Computed values

Tl₄TiS₄ (space group P-1, No. 2) by hybrid DFT (HSE06) → calculated band gap 2.7 eV
Pb2ZnMoO6 (space group R3m) by DFT (r2SCAN) → E_form -1.7 eV atom⁻¹
Na₂O₂ (space group P-62m, No. 189) by G0W0 with the Bethe-Salpeter equation (from r2SCAN) (remark: estimated for the indirect exciton, with the direct one at 3.87 eV) → calculated G0W0+BSE optical gap 3.41 eV
AlB2-type ZrB2 (space group P6/mmm) by DFT (PBEsol) → elastic stiffness constant C33 453.6 GPa, elastic stiffness constant C44 266.2 GPa, Poisson's ratio (Voigt–Reuss–Hill average) 0.134, longitudinal sound velocity v_l (polycrystalline) 9.631 km/s, S-wave velocity of the polycrystalline material 6.262 km/s, Debye temperature derived from elastic moduli 946.1 K; vs experimental value: C33 436 GPa (hexagonal), C44 247.5 GPa (single crystal, 300 K), Poisson's ratio 0.135 (single crystal, 300 K, rectangular parallelepiped resonance), Debye temperature 585 K
ordered Al₀.₅In₀.₅Sb (space group P-4m2, No. 115) by PET-OMAD-S (machine-learned potential) → mean atomic volume 32 Å³ per atom
TiW₃Al₂C₂ (space group P3m1, No. 156) by PET-OMat-S (machine-learned potential) → G_VRH 100.8 GPa, Hill-averaged Young's modulus 255.9 GPa, elastic stiffness constant C11 299.3 GPa, elastic stiffness constant C12 91.92 GPa, elastic stiffness constant C13 145.0 GPa, elastic stiffness constant C33 304.8 GPa
NaBH₄ (space group Ama2, No. 40) by DFT (r2SCAN) → magnetic moment per atom 0.0 μB per atom
Os₂AlSi (space group P4/mmm, No. 123) by time-dependent r2SCAN → main EELS peak energy (TDDFT) 25.3 eV